Computed values

## Ag<sub>3</sub>CdF<sub>7</sub> (Cm, no. 8)
HSE results
calculated E<sub>g</sub> (direct): 0.65 eV

## K2Tl3Br5 (C2/m)
r2SCAN with spin–orbit coupling results
VB spin splitting: 0.00 meV
linear-in-k valence-band spin-splitting parameter: 0.00 eV Å
conduction band spin-splitting energy: 0.00 meV
SOC-induced spin-splitting parameter α (conduction band): 0.00 eV Å

## SiGe7 (P-4m2), +1.5% uniaxial strain along [001]
HSE results
calculated band gap E<sub>g</sub>: 0.70 eV

## pyromorphite (Pb<sub>5</sub>(PO<sub>4</sub>)<sub>3</sub>Cl)
r²SCAN results
modulus of rigidity (G): 29.1 GPa
tensile modulus: 74.8 GPa
Poisson coefficient: 0.28
D<sub>calc</sub>: 7.06 g cm⁻³
bulk modulus B: 56.7 GPa
universal anisotropy: 0.07
measured: density 6.9 g/cm³ (pyromorphite)

## Ti<sub>2</sub>Hf<sub>3</sub>WC<sub>3</sub> (P3m1, no. 156)
GGA-PBEsol results
calculated band gap E<sub>g</sub>: 0.00 eV

## Sr2Rh4InBi3 (P-4m2)
r²SCAN results
density of states at the Fermi level with spin-orbit coupling: 0.64 per eV per atom

## Rh2Al2Sn (P-3m1)
GGA-PBEsol results
remark: without LO-TO splitting
highest optical phonon frequency at Γ: 337 cm⁻¹

## ZnGa<sub>4</sub>Al (C2/c, no. 15)
r²SCAN results
Im ε<sub>inter</sub> at ħω = 0.5 eV: 228
Im ε<sub>inter</sub> at ħω = 0.75 eV: 154
Im ε<sub>inter</sub> at ħω = 1 eV: 108
Im ε<sub>inter</sub> at ħω = 1.25 eV: 71
Im ε<sub>inter</sub> at ħω = 1.5 eV: 52
Im ε<sub>inter</sub> at ħω = 2 eV: 26

## C2/c SnNb2O6(100) on P42/mnm ZnF2(101)
r2SCAN+rVV10 with HSE06 band edges results
VBM of the film relative to the substrate: 3.46 eV
CBM of the film relative to the substrate: -0.216 eV

## SrRu<sub>2</sub>Ga<sub>5</sub> (Immm, no. 71)
r²SCAN results
unscreened plasma energy of the conduction electrons: 3.95 eV
minimum Drude plasma frequency over polarization directions: 3.06 eV
first (lowest) plasmon energy: 13.87 eV
plasmonic quality factor −ε<sub>1</sub>/ε<sub>2</sub> at 633 nm: 0.43
total solar absorptance of an opaque surface: 41 %
light transmittance τ<sub>v</sub> of a 10 nm layer: 33 %

## La(CN2)Cl (P21/m)
r²SCAN results
square root of the per-axis mean-square displacement (MSD) of La at 298 K: 0.081 Å
square root of the per-axis mean-square displacement (MSD) of C at 298 K: 0.085 Å
square root of the per-axis mean-square displacement (MSD) of N at 298 K: 0.095 Å
square root of the per-axis mean-square displacement (MSD) of Cl at 298 K: 0.101 Å

## MnB<sub>4</sub> (P2<sub>1</sub>/c, no. 14)
vdW-DF2, Reuss's bound, as under hydrostatic pressure results
bulk modulus B: 231 GPa
measured: bulk modulus 254 GPa (monoclinic, Peierls-distorted, synchrotron powder X-ray diffraction in diamond anvil cell)

## In<sub>4</sub>As<sub>3</sub>Se (I-42m, no. 121)
r2SCAN+rVV10 results
450 nm reflectance: 35 %
550 nm reflectance: 29 %
633 nm reflectance: 22 %
650 nm reflectance: 21 %

## Cr3Si-type Nb<sub>3</sub>Pt
r²SCAN results
reflectance trough wavelength: 580 nm
reflectivity at the dip wavelength: 64 %

## Sc4C2Sb (Cmcm)
r²SCAN results
density of electronic states at ε<sub>F</sub>: 0.32 per eV per atom

## ZrSi<sub>2</sub> (P6<sub>2</sub>22, no. 180)
r²SCAN results
V/N: 16.6 Å³/atom
measured: ZrSi2 (Cmcm): volume 16.71 Å³/atom (diffraction)

## LaGdIr2P2O2 (P4mm)
r²SCAN results
minimum Gd–O interatomic distance: 2.28 Å
minimum Ir–P interatomic distance: 2.36 Å
minimum La–O interatomic distance: 2.36 Å

## BaGaAsO (P6<sub>3</sub>mc, no. 186), holes
HSE06 with spin–orbit coupling results
Seebeck coefficient S at T = 300 K and doping concentration 1e+18 cm⁻³: 391 μV/K
Seebeck coefficient S at T = 300 K and doping concentration 1e+19 cm⁻³: 207 μV/K
Seebeck coefficient S at T = 300 K and doping concentration 1e+20 cm⁻³: 89 μV/K
Seebeck coefficient S at T = 300 K and doping concentration 1e+21 cm⁻³: 44 μV/K

## W<sub>2</sub>Rh<sub>9</sub>Cu (P4/mmm, no. 123)
r²SCAN results
minimum W–Rh interatomic distance: 2.61 Å
minimum Rh–Rh interatomic distance: 2.68 Å
minimum Rh–Cu interatomic distance: 2.70 Å

## SrCa<sub>2</sub>Ag<sub>3</sub> (P4/mmm, no. 123)
r²SCAN results
ΔH<sub>f</sub>: -0.26 eV/atom

## TiMnO<sub>4</sub> (P2<sub>1</sub>/c, no. 14)
r2SCAN+rVV10 results
remark: doubtful: it includes the strain energy of another functional's geometry
ΔH<sub>f</sub>: -2.74 eV/atom

## SrGeN<sub>2</sub> (I-42d, no. 122)
r²SCAN results
magnitude of the Ge quadrupole coupling constant: 22.1 MHz
Ge NQR frequency ν<sub>NQR</sub> (highest line): 3.69 MHz
principal EFG component V<sub>zz</sub> at the N site: 4.67 ×10²¹ V/m²
EFG asymmetry (N): 0.14
magnitude of the N quadrupole coupling constant: 2.31 MHz
N NQR frequency ν<sub>NQR</sub> (highest line): 1.81 MHz

## TiN(001) deposited on SiO<sub>2</sub>(100) (rutile type)
r2SCAN+rVV10 results
remark: this method failed a lab check: a work of adhesion's change between two substrates
interface separation energy: 0.42 J/m2
work of adhesion W<sub>ad</sub> (at most 2γ_metal): 0.42 J/m2
Young's contact angle: 140 deg

## SrMnCl6 (C2/c)
r2SCAN+U+rVV10 results
site-resolved magnetic moment (Mn): 3.15 μ_B

## Y2Ni3 (Cmce)
r²SCAN results
Im ε<sub>inter</sub> at ħω = 0.5 eV: 70
Im ε<sub>inter</sub> at ħω = 0.75 eV: 48
Im ε<sub>inter</sub> at ħω = 1 eV: 40
Im ε<sub>inter</sub> at ħω = 1.25 eV: 32
Im ε<sub>inter</sub> at ħω = 1.5 eV: 30
Im ε<sub>inter</sub> at ħω = 2 eV: 25

## K<sub>3</sub>SbO<sub>4</sub> (P2/c, no. 13)
r2SCAN+rVV10 results
V/N: 15.9 Å³/atom

## Ba<sub>2</sub>P<sub>2</sub>S<sub>6</sub> (P2<sub>1</sub>/c, no. 14), H<sub>i</sub> defect
HSE results
(+/−) defect level above the top of the valence band: 2.30 eV
(+/−) defect level below the bottom of the conduction band: 1.99 eV

## La<sub>2</sub>PtAu<sub>3</sub>Sn<sub>4</sub> (P-4m2, no. 115)
r²SCAN results
absorption cross section per unit volume of a small sphere in water from 400 to 700 nm: 17 μm²/μm³
absorption cross section per unit volume of a small sphere in water from 700 to 1350 nm: 6.0 μm²/μm³

## Ni<sub>3</sub>Si/4H-SiC(0001) Schottky contact
r²SCAN results
γ<sub>int</sub>: 1.50 J/m2

## Ba<sub>3</sub>In<sub>2</sub>P<sub>4</sub> (C2/c, no. 15)
r2SCAN+rVV10 results
√⟨u_a²⟩ of Ba at 298 K: 0.109 Å
r.m.s. amplitude of vibration of barium parallel to the b axis at 298 K: 0.105 Å
298 K rms displacement ⟨u_c²⟩^(1/2) of barium atoms: 0.135 Å
√⟨u_a²⟩ of In at 298 K: 0.099 Å
r.m.s. amplitude of vibration of indium parallel to the b axis at 298 K: 0.091 Å
298 K rms displacement ⟨u_c²⟩^(1/2) of indium atoms: 0.104 Å

## BN (P63/mmc), B 1s core level, reference: ZrB2, in space group 191
r²SCAN results
core-level binding energy referenced to the VBM: 188.73 eV
XPS chemical shift: 0.83 eV
initial-state CLS: -1.51 eV
final-state screening contribution to the chemical shift: 2.34 eV

## (NO<sub>2</sub>)SbF<sub>6</sub> (Cmmm, no. 65)
rev-vdW-DF2 results
V/N: 14.1 Å³/atom